Cs3PuO4(OH)2·3H2O in No. 15; r2SCAN+rVV10; theoretical density 4.76 g/cm³; E_compound − E_competing phases -8 meV per atom; atomization energy per atom 4.05 eV per atom
Hf3TiN4 in Pm-3m; vdW-DF-cx; density of states N(E) averaged over approximately EF ± 0.2 eV 0.367 states/eV per atom
Ta3Li11O9F4 in No. 8, gap: HSE06, wavelength: 589, thickness: 500; r2SCAN with spin-orbit coupling, by independent particles and with the shift to HSE06's gap, at long wavelengths; independent-particle refractive index with SOC in the long-wavelength limit 2.00; Δn(ω→0) (IPA+SOC) 0.315
BeIr2Lu2 in No. 71; GGA-PBEsol; mean atomic volume 17.4 Å³/atom
CrWO3F3 in R3; r²SCAN; max. atomic moment 2.31 μB; saturation magnetization 0.00 T; energy advantage of parallel spin alignment over the best alternative arrangement -11 meV per magnetic atom
InGa2N3 in I-4m2; GGA-PBEsol; elastic stiffness constant C33 235.0 GPa; elastic stiffness constant C44 113.2 GPa; Poisson's ratio (Voigt–Reuss–Hill average) 0.290; theoretical Vickers hardness (Hv, empirical model) 12.32 GPa; vL (polycrystal) 6.530 km/s; transverse sound velocity vt of the polycrystalline aggregate 3.549 km/s
fluorite-type SrCl2 in Fm-3m; GGA-PBEsol; Voigt–Reuss–Hill shear modulus 14.90 GPa; Young's modulus (Voigt–Reuss–Hill average) 39.55 GPa; elastic stiffness constant C11 72.91 GPa; elastic stiffness constant C12 20.92 GPa; elastic stiffness constant C44 10.08 GPa; vs lab value: shear modulus 14.34 GPa (fluorite, single crystal, 300 K, isotropic Hill average from single-crystal elastic constants, ultrasonic pulse), C11 70.2 GPa, C12 16 GPa (fluorite, single crystal, 300 K, ultrasonic), C44 9.72 GPa (195 K, ultrasonic pulse echo)
TiHfSi2 in No. 26, uniaxial [100] strain of +1.2%; LDA (VWN); density of states N(E) averaged over approximately EF ± 0.2 eV 0.270 states/eV per atom
rock-salt PbTe in Fm-3m; LDA; Poisson's ratio (Voigt–Reuss–Hill average) 0.248; vL (polycrystal) 3.215 km/s; transverse sound velocity vt of the polycrystalline aggregate 1.861 km/s; ΘD (elastic) 192.9 K; vs lab value: Poisson's ratio 0.26, longitudinal speed of sound 2900 m/s (NaCl type), transverse speed of sound 1559 m/s, or 1.559 km/s, Debye temperature 125 K (cubic, single crystal)
Cd3AuTi in No. 129; r2SCAN+rVV10, from the Fermi surface; directionally averaged Drude plasma energy 5.49 eV
PaLuRa2O6 in No. 225; r2SCAN, of the electrons alone, at long wavelengths; refractive index n 2.040; birefringence Δn 0.000
SnAgSr in No. 194; r2SCAN+rVV10; max. atomic moment 0.11 μB; saturation magnetization 0.06 T; magnitude of the spin polarization at the Fermi level 16 %; energy advantage of parallel spin alignment over the best alternative arrangement 4 meV per magnetic atom
Zn4Ba3Li5 in No. 156; r²SCAN; mean atomic volume 27.8 Å³/atom
lanthanum zinc titanate in No. 225; r²SCAN; bulk modulus B 185 GPa; elastic shear modulus 89 GPa; elastic modulus 231 GPa
CdPdCa in No. 189, wavelength: 633, thickness: 10; r²SCAN; smallest principal value of ħω_p 4.31 eV; reflectance at 633 nm 74 %; localized surface plasmon resonance quality factor −ε1/ε2 at 633 nm 1.36; CIE 1976 lightness (L*) 85; a* 1; CIELAB yellow-blue coordinate b* 15
lead metatantalate in No. 15; GGA-PBE; mean atomic volume 13.6 Å³/atom
4H-SiC, doped with 10^16.5 cm⁻³ Ga, grown at 2200 °C with anion share 1; r2SCAN; base-10 logarithm of the hole concentration per cm³ 16.25; acceptor ionization energy EA 0.183 eV; dopant supersaturation -2.15 eV
ZnTe in F-43m, -3.6% biaxial strain in the (001) plane, other dimensions held; LDA; hole effective mass (harmonic mean over directions) 0.186 m_e; vs lab value: unstrained ZnTe (F-43m): hole mass 0.6 m_e (300 K)
Al2S3 in Cc; r²SCAN; theoretical density 2.28 g/cm³; atomization energy per atom 4.45 eV per atom; vs lab value: Al2S3 (P61): cohesive energy 4.59 eV per atom (heats of formation); Al2S3 (wurtzite, P63mc): density 2.55 g/cm³
CuAu-ordered InGaP2 in P-4m2; GGA-PBEsol; mean atomic volume 22.6 Å³/atom
3R-Nb2CS2; r2SCAN+rVV10; theoretical density 5.44 g/cm³; atomization energy per atom 6.53 eV per atom; density of states at the Fermi level 0.31 per eV per atom
Ti2ZrC3 in No. 139; LDA; mean atomic volume 10.8 Å³/atom
ScGaC3N6 in No. 188; r²SCAN; formation energy per atom -0.39 eV per atom
Pb in Fm-3m; GGA-PBEsol (remark: doubtful); density of states N(E) averaged over approximately EF ± 0.4 eV 0.535 states/eV per atom